1. monoclinic SnSi2 (C2/m, #12): r²SCAN frequency of the lowest Γ-point optical mode (negative values denote imaginary frequencies) 75.41 cm^-1, mean coefficient of linear thermal expansion at T = 300 K 3.680 10⁻⁶/K, thermodynamic Grüneisen parameter γth at 300 K 0.556, molar heat capacity at constant pressure and 300 K 64.56 J/(mol K), entropy (298.15 K) 80.28 J/(mol K)
2. tetragonal AlPS4 (I-4, #82): GGA-PBEsol frequency of the lowest Γ-point optical mode (negative values denote imaginary frequencies) 101.3 cm^-1, average electronic part of the relative permittivity 5.457, mean coefficient of linear thermal expansion at T = 300 K 12.19 10⁻⁶/K, thermodynamic Grüneisen parameter γth at 300 K 0.548, molar heat capacity at constant pressure and 300 K 125.46 J/(mol K), entropy (298.15 K) 150.24 J/(mol K)
3. cubic CuRh2Ge (Fm-3m, #225): GGA-PBEsol frequency of the lowest Γ-point optical mode (negative values denote imaginary frequencies) 175.8 cm^-1, mean coefficient of linear thermal expansion at T = 300 K 10.39 10⁻⁶/K, thermodynamic Grüneisen parameter γth at 300 K 2.365, molar heat capacity at constant pressure and 300 K 97.04 J/(mol K), entropy (298.15 K) 129.88 J/(mol K)
4. tetragonal AlCuNi2 (P4/mmm, #123): GGA-PBEsol frequency of the lowest Γ-point optical mode (negative values denote imaginary frequencies) 183.3 cm^-1, mean coefficient of linear thermal expansion at T = 300 K 11.26 10⁻⁶/K, thermodynamic Grüneisen parameter γth at 300 K 1.866, molar heat capacity at constant pressure and 300 K 92.80 J/(mol K), entropy (298.15 K) 105.68 J/(mol K)
5. B19 RhMo: r²SCAN frequency of the lowest Γ-point optical mode (negative values denote imaginary frequencies) 43.35 cm^-1, mean coefficient of linear thermal expansion at T = 300 K 7.271 10⁻⁶/K, thermodynamic Grüneisen parameter γth at 300 K 2.290, molar heat capacity at constant pressure and 300 K 48.68 J/(mol K), entropy (298.15 K) 62.34 J/(mol K)
6. tetragonal AlAgO2 (I-42d, #122): GGA-PBEsol frequency of the lowest Γ-point optical mode (negative values denote imaginary frequencies) 49.52 cm^-1, mean coefficient of linear thermal expansion at T = 300 K 6.069 10⁻⁶/K, thermodynamic Grüneisen parameter γth at 300 K 0.922, molar heat capacity at constant pressure and 300 K 75.72 J/(mol K), entropy (298.15 K) 99.04 J/(mol K)
7. tetragonal YScN2 (P4/nmm, #129): GGA-PBEsol frequency of the lowest Γ-point optical mode (negative values denote imaginary frequencies) 135.8 cm^-1, mean coefficient of linear thermal expansion at T = 300 K 9.128 10⁻⁶/K, linear thermal expansivity normal to the c-axis at 300 K 8.741 10⁻⁶/K, linear thermal expansion coefficient parallel to the c axis at 300 K 9.902 10⁻⁶/K, thermodynamic Grüneisen parameter γth at 300 K 1.934, molar heat capacity at constant pressure and 300 K 81.44 J/(mol K)
8. rhombohedral Ga5AlN6 (R3, #146): r²SCAN frequency of the lowest Γ-point optical mode (negative values denote imaginary frequencies) 148.6 cm^-1, mean coefficient of linear thermal expansion at T = 300 K 3.424 10⁻⁶/K, thermodynamic Grüneisen parameter γth at 300 K 0.811, molar heat capacity at constant pressure and 300 K 205.6 J/(mol K), entropy (298.15 K) 178.0 J/(mol K)
9. tetragonal NiLaSiN (P4/nmm, #129): GGA-PBEsol frequency of the lowest Γ-point optical mode (negative values denote imaginary frequencies) 110.0 cm^-1, mean coefficient of linear thermal expansion at T = 300 K 8.284 10⁻⁶/K, thermodynamic Grüneisen parameter γth at 300 K 1.550, molar heat capacity at constant pressure and 300 K 86.76 J/(mol K), entropy (298.15 K) 98.20 J/(mol K)
10. WC-type NbN: GGA-PBEsol frequency of the lowest Γ-point optical mode (negative values denote imaginary frequencies) 526.4 cm^-1, mean coefficient of linear thermal expansion at T = 300 K 4.179 10⁻⁶/K, linear thermal expansivity normal to the c-axis at 300 K 4.393 10⁻⁶/K, linear thermal expansion coefficient parallel to the c axis at 300 K 3.750 10⁻⁶/K, thermodynamic Grüneisen parameter γth at 300 K 1.490, molar heat capacity at constant pressure and 300 K 36.64 J/(mol K); vs experiment: NbN (cubic, Fm-3m): linear thermal expansion coefficient 10.1 10⁻⁶/K (293 to 1273 K); NbN (phase not stated): linear thermal expansion coefficient 10.1 10⁻⁶/K (293 to 543 K), heat capacity 10.41 cal/(mol K) (293 K)
11. Ag2Te (P212121): PET-OMAD-S (machine-learned potential) frequency of the lowest Γ-point optical mode (negative values denote imaginary frequencies) 32.07 cm^-1, mean coefficient of linear thermal expansion at T = 300 K 20.84 10⁻⁶/K, thermodynamic Grüneisen parameter γth at 300 K 2.127, molar heat capacity at constant pressure and 300 K 76.38 J/(mol K), entropy (298.15 K) 149.91 J/(mol K); vs experiment: Ag2Te (P21/c): heat capacity 87.5 J/(mol K) (298 K); Ag2Te (SOL-A (low-temperature), P21/c): standard entropy 36.7 cal/(mol K) (298 K)
12. monoclinic HfMg2O4 (C2/m, #12): r²SCAN frequency of the lowest Γ-point optical mode (negative values denote imaginary frequencies) 145.7 cm^-1, mean coefficient of linear thermal expansion at T = 300 K 6.891 10⁻⁶/K, thermodynamic Grüneisen parameter γth at 300 K 1.233, molar heat capacity at constant pressure and 300 K 129.99 J/(mol K), entropy (298.15 K) 120.26 J/(mol K)
13. tetragonal AlCu2Ta (P4/mmm, #123): r²SCAN frequency of the lowest Γ-point optical mode (negative values denote imaginary frequencies) 133.8 cm^-1, mean coefficient of linear thermal expansion at T = 300 K 10.27 10⁻⁶/K, thermodynamic Grüneisen parameter γth at 300 K 1.827, molar heat capacity at constant pressure and 300 K 95.68 J/(mol K), entropy (298.15 K) 128.04 J/(mol K)
14. hexagonal RuB (P6_3/mmc, #194): GGA-PBEsol frequency of the lowest Γ-point optical mode (negative values denote imaginary frequencies) 151.0 cm^-1, mean coefficient of linear thermal expansion at T = 300 K 5.506 10⁻⁶/K, linear thermal expansivity normal to the c-axis at 300 K 5.661 10⁻⁶/K, linear thermal expansion coefficient parallel to the c axis at 300 K 5.197 10⁻⁶/K, thermodynamic Grüneisen parameter γth at 300 K 1.715, molar heat capacity at constant pressure and 300 K 38.38 J/(mol K)
15. trigonal Hf2N2S (P-3m1, #164): PET-OMAD-S (machine-learned potential) frequency of the lowest Γ-point optical mode (negative values denote imaginary frequencies) 118.4 cm^-1, mean coefficient of linear thermal expansion at T = 300 K 6.796 10⁻⁶/K, linear thermal expansivity normal to the c-axis at 300 K 4.622 10⁻⁶/K, linear thermal expansion coefficient parallel to the c axis at 300 K 11.15 10⁻⁶/K, thermodynamic Grüneisen parameter γth at 300 K 1.492, molar heat capacity at constant pressure and 300 K 98.85 J/(mol K)
16. pilsenite (Bi4Te3): PET-OMAD-S (machine-learned potential) frequency of the lowest Γ-point optical mode (negative values denote imaginary frequencies) 35.45 cm^-1, mean coefficient of linear thermal expansion at T = 300 K 13.59 10⁻⁶/K, thermodynamic Grüneisen parameter γth at 300 K 1.171, molar heat capacity at constant pressure and 300 K 174.93 J/(mol K), entropy (298.15 K) 372.12 J/(mol K); vs experiment: standard entropy 385.2 J/(mol K) (powder, 298 K, EMF of concentration cells)
17. rhombohedral ScYAs2 (R-3m, #166): PET-OMAD-S (machine-learned potential) frequency of the lowest Γ-point optical mode (negative values denote imaginary frequencies) 154.9 cm^-1, mean coefficient of linear thermal expansion at T = 300 K 10.43 10⁻⁶/K, linear thermal expansivity normal to the c-axis at 300 K 9.867 10⁻⁶/K, linear thermal expansion coefficient parallel to the c axis at 300 K 11.56 10⁻⁶/K, thermodynamic Grüneisen parameter γth at 300 K 1.462, molar heat capacity at constant pressure and 300 K 95.36 J/(mol K)
18. rhombohedral CuLuO2 (R-3m, #166): GGA-PBEsol frequency of the lowest Γ-point optical mode (negative values denote imaginary frequencies) 107.2 cm^-1, average electronic part of the relative permittivity 5.204, mean coefficient of linear thermal expansion at T = 300 K 0.980 10⁻⁶/K, thermodynamic Grüneisen parameter γth at 300 K 0.160, molar heat capacity at constant pressure and 300 K 81.52 J/(mol K), entropy (298.15 K) 105.80 J/(mol K)
19. cubic Hf2C (Fd-3m, #227): r²SCAN frequency of the lowest Γ-point optical mode (negative values denote imaginary frequencies) 126.8 cm^-1, mean coefficient of linear thermal expansion at T = 300 K 4.598 10⁻⁶/K, thermodynamic Grüneisen parameter γth at 300 K 1.028, molar heat capacity at constant pressure and 300 K 62.31 J/(mol K), entropy (298.15 K) 79.77 J/(mol K)
20. half-Heusler SnIrTa: PET-OMAD-S (machine-learned potential) frequency of the lowest Γ-point optical mode (negative values denote imaginary frequencies) 159.1 cm^-1, mean coefficient of linear thermal expansion at T = 300 K 6.208 10⁻⁶/K, thermodynamic Grüneisen parameter γth at 300 K 1.829, molar heat capacity at constant pressure and 300 K 72.27 J/(mol K), entropy (298.15 K) 107.94 J/(mol K)
21. cubic Co2LiGe (Fm-3m, #225): GGA-PBEsol frequency of the lowest Γ-point optical mode (negative values denote imaginary frequencies) 233.0 cm^-1, mean coefficient of linear thermal expansion at T = 300 K 10.81 10⁻⁶/K, thermodynamic Grüneisen parameter γth at 300 K 1.668, molar heat capacity at constant pressure and 300 K 87.44 J/(mol K), entropy (298.15 K) 92.92 J/(mol K)
22. tetragonal TiBaN2 (P4/nmm, #129): r²SCAN frequency of the lowest Γ-point optical mode (negative values denote imaginary frequencies) 81.21 cm^-1, mean coefficient of linear thermal expansion at T = 300 K 8.291 10⁻⁶/K, thermodynamic Grüneisen parameter γth at 300 K 1.288, molar heat capacity at constant pressure and 300 K 79.56 J/(mol K), entropy (298.15 K) 89.72 J/(mol K)
23. rhombohedral AlInO3 (R3c, #161): r²SCAN frequency of the lowest Γ-point optical mode (negative values denote imaginary frequencies) 150.4 cm^-1, mean coefficient of linear thermal expansion at T = 300 K 5.359 10⁻⁶/K, thermodynamic Grüneisen parameter γth at 300 K 1.008, molar heat capacity at constant pressure and 300 K 90.40 J/(mol K), entropy (298.15 K) 77.10 J/(mol K)
24. cubic Zr4N (Pm-3m, #221): PET-OMAD-S (machine-learned potential) frequency of the lowest Γ-point optical mode (negative values denote imaginary frequencies) 165.9 cm^-1, mean coefficient of linear thermal expansion at T = 300 K 5.911 10⁻⁶/K, thermodynamic Grüneisen parameter γth at 300 K 1.150, molar heat capacity at constant pressure and 300 K 112.25 J/(mol K), entropy (298.15 K) 152.20 J/(mol K)
25. rhombohedral ordered BaSe0.5Te0.5 (R-3m, #166): GGA-PBEsol frequency of the lowest Γ-point optical mode (negative values denote imaginary frequencies) 72.65 cm^-1, mean coefficient of linear thermal expansion at T = 300 K 14.23 10⁻⁶/K, thermodynamic Grüneisen parameter γth at 300 K 1.437, molar heat capacity at constant pressure and 300 K 50.00 J/(mol K), entropy (298.15 K) 95.92 J/(mol K)
26. hexagonal SrO (P6_3/mmc, #194), input structure: wurtzite (B4): PET-OMAD-S (machine-learned potential) frequency of the lowest Γ-point optical mode (negative values denote imaginary frequencies) 121.5 cm^-1, mean coefficient of linear thermal expansion at T = 300 K 9.092 10⁻⁶/K, linear thermal expansivity normal to the c-axis at 300 K 7.088 10⁻⁶/K, linear thermal expansion coefficient parallel to the c axis at 300 K 13.10 10⁻⁶/K, thermodynamic Grüneisen parameter γth at 300 K 1.081, molar heat capacity at constant pressure and 300 K 44.82 J/(mol K); vs experiment: SrO (Fm-3m): heat capacity 45 J/(mol K) (298 K); SrO (cubic, Fm-3m): linear thermal expansion coefficient 13.5 10⁻⁶/K (293 to 923 K), linear thermal expansion coefficient 13.95 10⁻⁶/K (298 to 1473 K); SrO (rock salt, Fm-3m): linear thermal expansion coefficient 14.2 10⁻⁶/K, Grüneisen parameter 1.743 (298 K, thermodynamic, from expansion, bulk modulus and heat capacity)
27. Ga4N3P (Cm): r²SCAN frequency of the lowest Γ-point optical mode (negative values denote imaginary frequencies) 97.38 cm^-1, mean coefficient of linear thermal expansion at T = 300 K 4.631 10⁻⁶/K, thermodynamic Grüneisen parameter γth at 300 K 0.867, molar heat capacity at constant pressure and 300 K 154.08 J/(mol K), entropy (298.15 K) 154.32 J/(mol K)
28. MgBeSi2As4 (I-4): GGA-PBEsol frequency of the lowest Γ-point optical mode (negative values denote imaginary frequencies) 84.32 cm^-1, mean coefficient of linear thermal expansion at T = 300 K 4.420 10⁻⁶/K, thermodynamic Grüneisen parameter γth at 300 K 0.558, molar heat capacity at constant pressure and 300 K 172.56 J/(mol K), entropy (298.15 K) 211.12 J/(mol K)
29. GaNbO4 (P2/c): PET-OMAD-S (machine-learned potential) frequency of the lowest Γ-point optical mode (negative values denote imaginary frequencies) 134.0 cm^-1, mean coefficient of linear thermal expansion at T = 300 K 6.554 10⁻⁶/K, thermodynamic Grüneisen parameter γth at 300 K 1.282, molar heat capacity at constant pressure and 300 K 114.12 J/(mol K), entropy (298.15 K) 105.36 J/(mol K)
30. tetragonal Mg3BN3 (P4/mmm, #123), at a pressure of 10 GPa: DFT-LDA frequency of the lowest Γ-point optical mode (negative values denote imaginary frequencies) 144.4 cm^-1, mean coefficient of linear thermal expansion at T = 300 K 7.613 10⁻⁶/K, linear thermal expansivity normal to the c-axis at 300 K 8.158 10⁻⁶/K, linear thermal expansion coefficient parallel to the c axis at 300 K 6.522 10⁻⁶/K, thermodynamic Grüneisen parameter γth at 300 K 1.334, molar heat capacity at constant pressure and 300 K 118.02 J/(mol K)
31. cubic IrRuNbMg (F-43m, #216): r²SCAN frequency of the lowest Γ-point optical mode (negative values denote imaginary frequencies) 183.9 cm^-1, mean coefficient of linear thermal expansion at T = 300 K 6.461 10⁻⁶/K, thermodynamic Grüneisen parameter γth at 300 K 1.736, molar heat capacity at constant pressure and 300 K 91.84 J/(mol K), entropy (298.15 K) 111.92 J/(mol K)
32. cubic RuMoWV (F-43m, #216): r²SCAN frequency of the lowest Γ-point optical mode (negative values denote imaginary frequencies) 128.3 cm^-1, mean coefficient of linear thermal expansion at T = 300 K 6.306 10⁻⁶/K, thermodynamic Grüneisen parameter γth at 300 K 1.958, molar heat capacity at constant pressure and 300 K 97.08 J/(mol K), entropy (298.15 K) 125.96 J/(mol K)